DFT results

With r2SCAN, harmonic, we obtain for LuTaP2 [P63/mmc] a ratio of the lowest phonon gap's upper edge to its lower by r2SCAN (1 if there is no gap) of 1.62, a zero-point energy by r2SCAN of 41.0 meV per atom and a vibrational entropy at 298 K by r2SCAN of 113.6 J/(mol K).
With PBEsol+DMFT, we obtain for LaNiO3 [R-3c] an electronic heat capacity coefficient γ of 9.925 mJ/(mol K²). In experiments on it, the Sommerfeld coefficient is 11.7 mJ/(mol K²) (on a single crystal).
Calculations on Pd8CuAl2 [C2/m] with r2SCAN meta-GGA yield an energy above hull of 33 meV/atom, a cohesive energy of 4.47 eV/atom, a states at Fermi level of 0.39 per eV per atom, an unenhanced Sommerfeld coefficient of 10.2 mJ/(mol K²) and a density of 10.17 g/cm³.
With PBEsol+DMFT, we obtain for RhAu [I41/amd] an electronic heat capacity coefficient γ of 14.146 mJ/(mol K²).
Calculations on Rb2UOs3O12 [C2] with r2SCAN meta-GGA yield an energy above hull of 0.0 meV/atom, a cohesive energy of 5.45 eV/atom, a states at Fermi level of 0.33 per eV per atom, an unenhanced Sommerfeld coefficient of 13.9 mJ/(mol K²), a density of 7.00 g/cm³ and a formation energy with spin-orbit coupling of -1.840 eV/atom.
Calculations on Dy3CoGaSe7 [P63] with r2SCAN meta-GGA yield an isochoric heat capacity (50 K) of 120 J/(mol K), an isochoric heat capacity (100 K) of 220 J/(mol K), an isochoric heat capacity (200 K) of 275 J/(mol K), an isochoric heat capacity (298 K) of 288 J/(mol K), an isochoric heat capacity (600 K) of 296 J/(mol K) and an isochoric heat capacity (1000 K) of 299 J/(mol K).
Calculations on NbV6Ru5 [Cmmm] with r2SCAN meta-GGA yield an energy above hull of 52 meV/atom, a cohesive energy of 5.80 eV/atom, a states at Fermi level of 0.95 per eV per atom, an unenhanced Sommerfeld coefficient of 26.9 mJ/(mol K²) and a density of 9.16 g/cm³.
Calculations on MgPtF6 [R-3] with r2SCAN meta-GGA yield an isochoric heat capacity (50 K) of 27.2 J/(mol K), an isochoric heat capacity (100 K) of 72.0 J/(mol K), an isochoric heat capacity (200 K) of 130.4 J/(mol K), an isochoric heat capacity (298 K) of 159.2 J/(mol K), an isochoric heat capacity (600 K) of 187.2 J/(mol K) and an isochoric heat capacity (1000 K) of 195.2 J/(mol K).
Calculations on Mg3Mn2Ga7 [C2/c] with r2SCAN meta-GGA yield an energy above hull of 70 meV/atom, a cohesive energy of 2.74 eV/atom, a states at Fermi level of 0.41 per eV per atom, an unenhanced Sommerfeld coefficient of 11.6 mJ/(mol K²) and a density of 5.29 g/cm³.
Calculations on barium disilicide (BaSi2) [P6/mmm] with r2SCAN meta-GGA yield an energy above hull of 63 meV/atom, a cohesive energy of 4.18 eV/atom, a states at Fermi level of 0.62 per eV per atom, an unenhanced Sommerfeld coefficient of 4.38 mJ/(mol K²) and a density of 4.25 g/cm³. In experiments on BaSi2 (orthorhombic BaSi2 type, Pnma), the density is 3.54 g/cm³.
With r2SCAN meta-GGA, we obtain for double hexagonal close-packed Ce [P63/mmc] an energy above hull of 70 meV/atom, a cohesive energy of 3.90 eV/atom, a states at Fermi level of 1.92 per eV per atom, an unenhanced Sommerfeld coefficient of 4.51 mJ/(mol K²) and a density of 9.01 g/cm³. Experiment gives Ce (Fm-3m) a Sommerfeld coefficient of 12.8 mJ/(mol K²). Experiment gives Ce (fcc, Fm-3m) a density of 6.78 g/cm³ (298 K). Experiment gives Ce (phase not stated) a cohesive energy of 101.1 kcal/mol (heat of vaporization at 0 K).
With r2SCAN+rVV10, we obtain for TiAs2Te6 [C2/m] an energy above hull of 71 meV/atom, a cohesive energy of 3.11 eV/atom, a states at Fermi level of 0.45 per eV per atom, an unenhanced Sommerfeld coefficient of 9.63 mJ/(mol K²), a density of 6.33 g/cm³ and a formation energy with spin-orbit coupling of -0.212 eV/atom.
With PBEsol+DMFT, we obtain for CaFeSi2 [Cmcm] (at 7.5 GPa) an electronic heat capacity coefficient γ of 10.816 mJ/(mol K²).
With r2SCAN+U+rVV10, we obtain for KHgMnBr6 [P-31c] an energy above hull of 95 meV/atom, a states at Fermi level of 0.65 per eV per atom, an unenhanced Sommerfeld coefficient of 13.77 mJ/(mol K²), a density of 4.43 g/cm³ and a formation energy with spin-orbit coupling of -0.960 eV/atom.
With PBEsol+DMFT, we obtain for FeGaAl [I4mm] (at 8 GPa) an electronic heat capacity coefficient γ of 1.050 mJ/(mol K²).
With r2SCAN+rVV10, we obtain for CuPtS4 [C2/c] a vibrational entropy (50 K) of 22.8 J/(mol K), a vibrational entropy (100 K) of 59.4 J/(mol K), a vibrational entropy (200 K) of 125.4 J/(mol K), a vibrational entropy (298 K) of 175.2 J/(mol K), a vibrational entropy (600 K) of 272.4 J/(mol K) and a vibrational entropy (1000 K) of 347.4 J/(mol K).
With PBEsol+DMFT, we obtain for alpha2-trititanium aluminide (Ti3Al) an electronic heat capacity coefficient γ of 7.760 mJ/(mol K²).
Calculations on YCo3Ni2 [P6/mmm] with PBEsol+DMFT yield an electronic heat capacity coefficient γ of 74.46 mJ/(mol K²).
With r2SCAN meta-GGA, we obtain for ZrNi6Zn6 [Immm] an energy above hull of 52 meV/atom, a cohesive energy of 3.52 eV/atom, a states at Fermi level of 0.48 per eV per atom, an unenhanced Sommerfeld coefficient of 14.8 mJ/(mol K²) and a density of 8.38 g/cm³.
Calculations on BaSiP2 [C2/c] with r2SCAN+rVV10 yield an isochoric heat capacity (50 K) of 26.4 J/(mol K), an isochoric heat capacity (100 K) of 50.0 J/(mol K), an isochoric heat capacity (200 K) of 76.0 J/(mol K), an isochoric heat capacity (298 K) of 86.8 J/(mol K), an isochoric heat capacity (600 K) of 96.0 J/(mol K) and an isochoric heat capacity (1000 K) of 98.4 J/(mol K).
With DFT (PBEsol), we obtain for BAlN2 [R3m] an entropy at 298.15 K of 30.456 J/(mol K).
With r2SCAN meta-GGA, we obtain for NbSe4 [P4/mcc] an energy above hull of 49 meV/atom, a cohesive energy of 3.91 eV/atom, a states at Fermi level of 0.23 per eV per atom, an unenhanced Sommerfeld coefficient of 2.70 mJ/(mol K²) and a density of 5.95 g/cm³.
Calculations on Pt3In2 co-doped with Co (4 of 12 Pt sites) and Pb (2 of 8 In sites) with r2SCAN meta-GGA (remark: it fails the test of stability) yield a volume change on forming from the elements of -2.94 %, a heat of formation of -0.269 eV/atom and an energy above competing phases of 0.15 eV/atom.
With PBEsol+DMFT, we obtain for Sc2FeCuCo4C2 [I4/mmm] (at 8 GPa) an electronic heat capacity coefficient γ of 21.02 mJ/(mol K²).
With r2SCAN meta-GGA, we obtain for Ti5NbRh2 [I4/mmm] an energy above hull of 68 meV/atom, a cohesive energy of 5.52 eV/atom, a states at Fermi level of 0.76 per eV per atom, an unenhanced Sommerfeld coefficient of 14.32 mJ/(mol K²) and a density of 7.10 g/cm³.
With PBEsol+DMFT, we obtain for Sc4FeZn [P4/mmm] an electronic heat capacity coefficient γ of 13.062 mJ/(mol K²).
With r2SCAN meta-GGA, we obtain for Mg3Ag2Bi [P4/mmm] an energy above hull of 98 meV/atom, a cohesive energy of 2.34 eV/atom, a states at Fermi level of 0.27 per eV per atom, an unenhanced Sommerfeld coefficient of 3.84 mJ/(mol K²), a density of 6.57 g/cm³ and a formation energy with spin-orbit coupling of -0.138 eV/atom.
Calculations on ScTa4B6 [Cmmm] with r2SCAN meta-GGA yield an energy above hull of 0.0 meV/atom, a cohesive energy of 7.53 eV/atom, a states at Fermi level of 0.17 per eV per atom, an unenhanced Sommerfeld coefficient of 4.4 mJ/(mol K²), a density of 11.63 g/cm³ and a formation energy with spin-orbit coupling of -0.897 eV/atom.
With r2SCAN meta-GGA, we obtain for Ag2CuSn [P4/mmm] an energy above hull of 115 meV/atom, a cohesive energy of 3.11 eV/atom, a states at Fermi level of 0.30 per eV per atom, an unenhanced Sommerfeld coefficient of 2.80 mJ/(mol K²), a density of 9.54 g/cm³ and a formation energy with spin-orbit coupling of 0.117 eV/atom.
Calculations on Nb3RhN [Cmcm] with r2SCAN meta-GGA yield an energy above hull of 74 meV/atom, a cohesive energy of 6.64 eV/atom, a states at Fermi level of 0.76 per eV per atom, an unenhanced Sommerfeld coefficient of 9.00 mJ/(mol K²) and a density of 9.00 g/cm³.
With r2SCAN meta-GGA, we obtain for Li2La3Pb4 [C2/m] an energy above hull of 17 meV/atom, a cohesive energy of 3.61 eV/atom, a states at Fermi level of 0.43 per eV per atom, an unenhanced Sommerfeld coefficient of 9.18 mJ/(mol K²), a density of 8.15 g/cm³ and a formation energy with spin-orbit coupling of -0.730 eV/atom.
With r2SCAN+rVV10, we obtain for Cd2PbAs2 [P-3m1] an energy above hull of 0.0 meV/atom, a cohesive energy of 2.54 eV/atom, a states at Fermi level of 0.009 per eV per atom, an unenhanced Sommerfeld coefficient of 0.10 mJ/(mol K²), a density of 7.74 g/cm³ and a formation energy with spin-orbit coupling of -0.131 eV/atom.